Calculated properties

Crystal, Space group, Case, Method, Remark, Result, measured
hexagonal ThAuSi, "P-6m2, hexagonal", dilute As impurity, r²SCAN, it replaces Si, dissolution energy at saturation 0.60 eV; volume difference relative to the pure host 1.8 Å³ per solute atom, -
monoclinic C8H6N2S3, "P2_1/c, monoclinic", -, r2SCAN+rVV10, -, volume 11.6 Å³/atom, -
CrRh6Ir2, C2/m, -, r²SCAN, -, "Cr 3d PDOS per atom integrated over occupied states 4.9; chromium 3d band centre (filled states only, Fermi level at zero) -2.46 eV; Rh 4d PDOS per atom integrated over occupied states 8.2; rhodium 4d band centre (filled states only, Fermi level at zero) -3.19 eV; Ir 5d PDOS per atom integrated over occupied states 7.8; iridium 5d band centre (filled states only, Fermi level at zero) -3.69 eV", -
tetragonal Ce2PaO4Se, "P4/mmm, tetragonal", -, r2SCAN+U, -, d_NN(Ce–O) 2.34 Å; d_NN(Pa–O) 2.39 Å; d_NN(Ce–Se) 3.37 Å, -
tetragonal HfCl4, "I-42m, tetragonal", on the lattice of TiCl4, rVV10, -, softest optical mode frequency at q = 0 (negative if unstable) 81.94 cm^-1, -
CsRb2BP2, C2/c, -, r2SCAN+rVV10, -, hole effective mass at 14° from [10−1] 1.4 mₑ; hole effective mass at 15° from [101] 2.1 mₑ; hole effective mass along the b axis 4.5 mₑ, -
cubic K3HPo, "Pm-3m, cubic", -, r2SCAN+rVV10, -, splitting of the top two valence bands 0.00 eV, -
orthorhombic Ba2Rh5B4, "Fmmm, orthorhombic", -, r²SCAN, -, bulk elastic modulus 148 GPa, -
monoclinic YInSc2Ga2N6, "Cm, monoclinic", -, PET-OMat-S (machine-learned potential), -, softest optical mode frequency at q = 0 (negative if unstable) 70.78 cm^-1, -
monoclinic MgPb2SnS4, "C2/m, monoclinic", -, r²SCAN, without LO-TO splitting, highest Γ-point phonon frequency 252 cm^-1, -
monoclinic Li3LuI6, "C2, monoclinic", -, r2SCAN+rVV10, -, d_NN(Li–I) 2.91 Å; d_NN(Lu–I) 2.97 Å, -
Ca2PtSi3, Fmmm, -, r²SCAN, -, volume 20.8 Å³/atom, -
quaternary Heusler MnCoNiSn, -, (1 1 0) face, r²SCAN, -, electron work function 4.52 eV, -
monoclinic NiPS3, "C2/m, monoclinic", -, r2SCAN+rVV10, without LO-TO splitting, highest Γ-point phonon frequency 574 cm^-1, "highest zone-centre phonon 588.4 cm⁻¹ (monoclinic layered, single crystal, 300 K, Raman)"
orthorhombic La3GaOS5, "Pnma, orthorhombic", -, r²SCAN, -, net magnetization 0.00 μB per atom, -
C14 TaCr2, -, -, r2SCAN+rVV10, -, surface energy of the most stable facet and termination 3.30 J/m², -
rhombohedral La4PTe3, "R-3m, rhombohedral", -, r2SCAN+rVV10, -, average Bader volume per La atom 24.2 Å3; average Bader volume per P atom 33.6 Å3; average Bader volume per Te atom 42.2 Å3, -
trigonal Ti3C, "P-3m1, trigonal", -, r²SCAN, -, net magnetization 0.00 μB per atom, -
SrSiTeO6, P-31c, -, r²SCAN, -, ΔH_f -2.31 eV per atom, -
Pt(111) (Fm-3m) on a NiTe2(0001) (P-3m1) substrate, -, -, r2SCAN+rVV10, -, work of separation per unit area 2.26 J/m²; closest atomic contact across the interface 2.55 Å; contact potential difference Φ(Pt) − Φ(NiTe2) 1.12 eV, -
rhombohedral TbAu3Al7, "R-3c, rhombohedral", -, r²SCAN, -, rigidity modulus 70.5 GPa; E-modulus 175 GPa; transverse contraction ratio 0.24; mass per unit volume 7.94 g/cm3; bulk modulus B 113 GPa; universal anisotropy 0.22, -
trigonal IrO2(NO2)(NO3), "P312, trigonal", -, r2SCAN+rVV10, -, volume 12.4 Å³/atom, -
yavapaiite-type BaGe(PO4)2, C2/m, electrons, r2SCAN + SOC, -, "Seebeck coefficient (1e+18 cm⁻³ doping, 300 K) -438 μV K⁻¹; Seebeck coefficient (1e+19 cm⁻³ doping, 300 K) -246 μV K⁻¹; Seebeck coefficient (1e+20 cm⁻³ doping, 300 K) -92 μV K⁻¹; Seebeck coefficient (1e+21 cm⁻³ doping, 300 K) -54 μV K⁻¹", -
orthorhombic La2Ni9Al, "Cmmm, orthorhombic", -, r2SCAN + SOC, -, μ_orb of La (spins ∥ c) -0.002 Bohr magnetons, -
monoclinic C6H4N6O8Pb3, "C2/c, monoclinic", -, r2SCAN+rVV10, -, d_NN(O–H) 0.97 Å; d_NN(N–H) 1.03 Å; d_NN(C–O) 1.26 Å; d_NN(C–N) 1.34 Å; d_NN(Pb–O) 2.36 Å, -
triclinic Ca4Mg3FeSi8O24, "P1, triclinic", -, r2SCAN+U, -, ΔH_f -3.19 eV per atom, -
tetragonal LaIr2Sn2, "I4/mmm, tetragonal", -, SOGGA, -, ΔH_f -0.52 eV per atom, -
tetragonal CrNbCN, "P4/mmm, tetragonal", "point defect Cr_Nb^0, 32-atom cell", HSEsol, -, total spin moment m_s of the cell 2.798 Bohr magnetons; largest local magnetic moment (spin contribution) 2.684 Bohr magnetons, -
tetragonal CaZrIr2, "P4/mmm, tetragonal", -, GGA-PBEsol, doubtful, average DOS within approximately ±0.2 eV of the Fermi level 0.380 states/eV per atom; mean Fermi speed 5.338 10⁵ m/s, -
C7H4CuN4O3, P-1, -, r2SCAN+rVV10, -, volume 10.6 Å³/atom, -
tetragonal Mn3PtAs2, "I-42d, tetragonal", -, r²SCAN, -, maximum on-site magnetic moment 3.90 Bohr magnetons; J_s 0.57 T; magnitude of the spin polarisation of the Fermi-level density of states 85 %, -
Tl2MnBr5, Cm, -, r2SCAN+U+rVV10, -, net magnetization 0.50 μB per atom, -